Computed values

TaMnFe4 (space group F-43m)
functional: r2SCAN meta-GGA
E above hull: 0.0 meV per atom
cohesive energy: 5.08 eV atom⁻¹
electronic DOS g(E_F): 0.44 per eV per atom
γ_bare: 6.18 mJ/(mol K²)
mass density: 9.79 g/cm3
formation enthalpy with spin-orbit coupling: -0.108 eV atom⁻¹

zinc-blende ZnSe (space group F-43m)
functional: r2SCAN meta-GGA
V(300 K): 22.93 Å³ per atom
crystal density (300 K): 5.23 g/cm3
static bulk modulus B_0: 65 GPa
bulk modulus B at 0 K: 64 GPa
bulk modulus B at 300 K: 63 GPa
constant-pressure heat capacity at 300 K: 47.6 J/(mol K)
lab value: volume = 22.55 Å³/atom (diffraction), density = 5.26 g/cm³ (theoretical density), bulk modulus = 62.4 GPa (zincblende), heat capacity = 50 J/(mol K) (298 K, experimental value from handbooks)

MgPdAl (space group Pnma)
functional: r2SCAN meta-GGA
E above hull: 24 meV per atom
cohesive energy: 3.78 eV atom⁻¹
electronic DOS g(E_F): 0.32 per eV per atom
γ_bare: 2.25 mJ/(mol K²)
mass density: 5.25 g/cm3

La2Rh4Sn3Sb (space group P-4m2)
functional: r2SCAN meta-GGA
E above hull: 22 meV per atom
cohesive energy: 5.03 eV atom⁻¹
electronic DOS g(E_F): 0.55 per eV per atom
γ_bare: 12.9 mJ/(mol K²)
mass density: 8.87 g/cm3
formation enthalpy with spin-orbit coupling: -0.837 eV atom⁻¹